First-principles data

DFT-r2SCAN gives Hf4ON in I41md a hull distance of 80 meV/atom, a cohesive energy (E_coh) of 7.09 eV atom⁻¹, a DOS at the Fermi level of 0.38 per eV per atom, a γ_bare of 5.46 mJ/(mol K²), a theoretical density of 13.4 g/cm³ and a SOC-corrected formation energy of -1.576 eV atom⁻¹.
DFT-r2SCAN gives LaIrGeO in P4/nmm a hull distance of 0.0 meV/atom, a cohesive energy (E_coh) of 6.44 eV atom⁻¹, a DOS at the Fermi level of 0.18 per eV per atom, a γ_bare of 1.68 mJ/(mol K²), a theoretical density of 9.43 g/cm³ and a SOC-corrected formation energy of -1.989 eV atom⁻¹.
DFT-r2SCAN predicts that Nb4SnB2As in P-6m2 has a hull distance of 42 meV/atom, a cohesive energy (E_coh) of 6.17 eV atom⁻¹, a DOS at the Fermi level of 0.36 per eV per atom, a γ_bare of 6.80 mJ/(mol K²), a theoretical density of 7.76 g/cm³ and a SOC-corrected formation energy of -0.646 eV atom⁻¹.
DFT-r2SCAN predicts that HoCr4Al8 in I4/mmm has a hull distance of 0.0 meV/atom, a DOS at the Fermi level of 0.28 per eV per atom, a γ_bare of 8.7 mJ/(mol K²), a theoretical density of 4.66 g/cm³ and a net non-4f magnetic moment of 0.00 μB per formula unit.
DFT-r2SCAN predicts that La2Ni2Sb in P4/mbm has a hull distance of 152 meV/atom, a cohesive energy (E_coh) of 4.57 eV atom⁻¹, a DOS at the Fermi level of 0.73 per eV per atom, a γ_bare of 8.65 mJ/(mol K²), a theoretical density of 7.68 g/cm³ and a SOC-corrected formation energy of -0.633 eV atom⁻¹.
DFT-r2SCAN predicts that Cu10Sn3 with Zn on 2 of 20 Cu sites and In on 2 of 6 Sn sites has a relative formation volume of -8.16 %, a formation enthalpy ΔH_f of -0.0161 eV/atom and a decomposition energy (compound minus competing phases) of 0.026 eV/atom.
DFT-r2SCAN predicts that LaRh2GeSi in I4mm has a hull distance of 0.0 meV/atom, a cohesive energy (E_coh) of 5.73 eV atom⁻¹, a DOS at the Fermi level of 0.49 per eV per atom, a γ_bare of 5.75 mJ/(mol K²) and a theoretical density of 8.15 g/cm³.
DFT-r2SCAN predicts that ZrRhIrIn in I-4m2 has a hull distance of 0.0 meV/atom, a cohesive energy (E_coh) of 5.96 eV atom⁻¹, a DOS at the Fermi level of 0.25 per eV per atom, a γ_bare of 2.32 mJ/(mol K²), a theoretical density of 12.25 g/cm³ and a SOC-corrected formation energy of -0.790 eV atom⁻¹.
DFT-PBEsol gives aluminum diboride (AlB2) in P6/mmm an entropy S at T = 298.15 K of 35.85 J/(mol K). Measurements on it find a standard entropy of 34.73 J/(mol K) (298.15 K).
a learned potential, harmonic, on a structure that the potential relaxed and DFT didn't gives Y5Mg4Ru4 in I4/m (element: Ru) an ω_upper/ω_lower of the lowest phonon gap (MLIP, 1 if none) of 1.05, an E_ZP (ML potential) of 28.6 meV/atom, a vibrational contribution to the entropy at T = 298 K (ML potential) of 465 J/(mol K), a Ru phonon band center (MLIP) of 107 1/cm and a one-dimensional root-mean-square displacement of ruthenium at 298 K (MLIP) of 0.099 Å.
r2SCAN+rVV10 predicts that AgTe3 in Im-3m has a S_vib at 50 K of 42.0 J/(mol K), a S_vib at 100 K of 94.8 J/(mol K), a S_vib at 200 K of 159.2 J/(mol K), a S_vib at 298 K of 198.0 J/(mol K), a S_vib at 600 K of 267.2 J/(mol K) and a S_vib at 1000 K of 318.0 J/(mol K).
DFT-r2SCAN predicts that PuSF in P4/nmm has a hull distance of 0.0 meV/atom, a cohesive energy (E_coh) of 5.43 eV atom⁻¹, a DOS at the Fermi level of 0.18 per eV per atom, a γ_bare of 1.29 mJ/(mol K²), a theoretical density of 9.26 g/cm³ and a SOC-corrected formation energy of -3.020 eV atom⁻¹.
DFT-r2SCAN gives Ta6FeGa in Pm-3 a hull distance of 74 meV/atom, a cohesive energy (E_coh) of 6.97 eV atom⁻¹, a DOS at the Fermi level of 0.74 per eV per atom, a γ_bare of 13.92 mJ/(mol K²), a theoretical density of 14.97 g/cm³ and a SOC-corrected formation energy of -0.069 eV atom⁻¹.
DFT-r2SCAN gives Hf6Pt7Al16 in Fm-3m a S_vib at 50 K of 84 J/(mol K), a S_vib at 100 K of 270 J/(mol K), a S_vib at 200 K of 606 J/(mol K), a S_vib at 298 K of 853 J/(mol K), a S_vib at 600 K of 1331 J/(mol K) and a S_vib at 1000 K of 1694 J/(mol K).
PBEsol+DMFT predicts that Ni7Ag in Fm-3m has an electronic specific heat coefficient of 172.88 mJ/(mol K²).
DFT-r2SCAN predicts that Ru2B3 in P63/mmc has a hull distance of 0.0 meV/atom, a cohesive energy (E_coh) of 6.59 eV atom⁻¹, a DOS at the Fermi level of 0.19 per eV per atom, a γ_bare of 2.25 mJ/(mol K²) and a theoretical density of 8.33 g/cm³. When it is measured, the density is 8.32 g/cm³ (hexagonal, theoretical density from lattice).
DFT-r2SCAN predicts that Ba2SrAl2Ge2 in Immm has a hull distance of 3 meV/atom, a cohesive energy (E_coh) of 3.56 eV atom⁻¹, a DOS at the Fermi level of 0.31 per eV per atom, a γ_bare of 5.11 mJ/(mol K²) and a theoretical density of 4.33 g/cm³.
r2SCAN+rVV10 predicts that Cu2HgGeTeSe3 in Cm has a hull distance of 25 meV/atom, a cohesive energy (E_coh) of 3.20 eV atom⁻¹, a DOS at the Fermi level of 0.011 per eV per atom, a γ_bare of 0.24 mJ/(mol K²), a theoretical density of 6.58 g/cm³ and a SOC-corrected formation energy of -0.237 eV atom⁻¹.
DFT-r2SCAN gives PdRhVS4 in Imma a hull distance of 87 meV/atom, a cohesive energy (E_coh) of 4.43 eV atom⁻¹, a DOS at the Fermi level of 0.69 per eV per atom, a γ_bare of 11.41 mJ/(mol K²) and a theoretical density of 5.26 g/cm³.
DFT-r2SCAN predicts that orthorhombic antiperovskite Ca3SiO in Pnma has a S_vib at 50 K of 10.0 J/(mol K), a S_vib at 100 K of 38.5 J/(mol K), a S_vib at 200 K of 95.5 J/(mol K), a S_vib at 298 K of 138.0 J/(mol K), a S_vib at 600 K of 220.0 J/(mol K) and a S_vib at 1000 K of 282.5 J/(mol K).
PBEsol+DMFT gives MgVN2 in P63/mmc an electronic specific heat coefficient of 13.520 mJ/(mol K²).
DFT-r2SCAN predicts that Nb2(PO4)3 in Pbcn has a hull distance of 0.0 meV/atom, a cohesive energy (E_coh) of 5.95 eV atom⁻¹, a DOS at the Fermi level of 0.18 per eV per atom, a γ_bare of 7.0 mJ/(mol K²) and a theoretical density of 3.30 g/cm³.
DFT-r2SCAN gives SrLaPt2Ga2 in P-3m1 a hull distance of 19 meV/atom, a cohesive energy (E_coh) of 4.80 eV atom⁻¹, a DOS at the Fermi level of 0.58 per eV per atom, a γ_bare of 8.28 mJ/(mol K²), a theoretical density of 8.90 g/cm³ and a SOC-corrected formation energy of -0.989 eV atom⁻¹.
DFT-r2SCAN predicts that ScRu6Al5 in Immm has a hull distance of 5 meV/atom, a cohesive energy (E_coh) of 5.66 eV atom⁻¹, a DOS at the Fermi level of 0.88 per eV per atom, a γ_bare of 24.8 mJ/(mol K²) and a theoretical density of 7.89 g/cm³.
r2SCAN+rVV10 gives amorphous In0.94Zn0.06O1.47 (remark: a learned potential made the glass) a vibrational entropy (300 K) of 2.73 k_B per atom and a vibrational zero-point energy of 59.3 meV/atom.
PBEsol+DMFT predicts that CoNi4Cu5 in C2/m has an electronic specific heat coefficient of 112.2 mJ/(mol K²).
DFT-r2SCAN gives Zr5As3S in P63/mcm a hull distance of 98 meV/atom, a cohesive energy (E_coh) of 5.72 eV atom⁻¹, a DOS at the Fermi level of 0.49 per eV per atom, a γ_bare of 10.44 mJ/(mol K²) and a theoretical density of 7.10 g/cm³.
DFT-r2SCAN gives platinum diantimonide (PtSb2) in Pnnm a hull distance of 7 meV/atom, a cohesive energy (E_coh) of 4.11 eV atom⁻¹, a DOS at the Fermi level of 0.17 per eV per atom, a γ_bare of 1.20 mJ/(mol K²), a theoretical density of 10.19 g/cm³ and a SOC-corrected formation energy of -0.511 eV atom⁻¹. When PtSb2 (Pa-3) is measured, the formation enthalpy is -159.6 kJ/mol, or -0.5514 eV/atom (powder, high-temperature direct synthesis calorimetry). When PtSb2 (geversite, pyrite type, Pa-3) is measured, the density is 10.91 g/cm³.
DFT-r2SCAN predicts that Rh3InGa2 in P4/mmm has a hull distance of 1 meV/atom, a cohesive energy (E_coh) of 4.73 eV atom⁻¹, a DOS at the Fermi level of 0.27 per eV per atom, a γ_bare of 3.90 mJ/(mol K²) and a theoretical density of 10.73 g/cm³.
DFT-r2SCAN predicts that Ta4InSnC2 in P-6m2 has a hull distance of 110 meV/atom, a cohesive energy (E_coh) of 7.00 eV atom⁻¹, a DOS at the Fermi level of 0.40 per eV per atom, a γ_bare of 7.60 mJ/(mol K²), a theoretical density of 13.08 g/cm³ and a SOC-corrected formation energy of -0.419 eV atom⁻¹.
DFT-r2SCAN predicts that δ-strontium metasilicate (SrSiO3) has a constant-volume heat capacity (Cv, 50 K) of 16.0 J/(mol K), a constant-volume heat capacity (Cv, 100 K) of 38.5 J/(mol K), a constant-volume heat capacity (Cv, 200 K) of 68.5 J/(mol K), a constant-volume heat capacity (Cv, 298 K) of 86.5 J/(mol K), a constant-volume heat capacity (Cv, 600 K) of 110.5 J/(mol K) and a constant-volume heat capacity (Cv, 1000 K) of 119.0 J/(mol K). In the lab, SrSiO3 (C2/c) shows a heat capacity of 88.5 J/(mol K) (298.15 K, evaluated compilation).
PET-OMAD-S (machine-learned potential) gives GaB4P4Sb in Imm2 a lowest q = 0 optical phonon frequency ν_opt (minus sign if imaginary) of 91.12 1/cm, an average linear CTE at 300 K of 2.716 ppm/°C, a Grüneisen constant γ at 300 K of 0.511, a Cp (300 K) of 176.2 J/(mol K) and an entropy S at T = 298.15 K of 169.6 J/(mol K).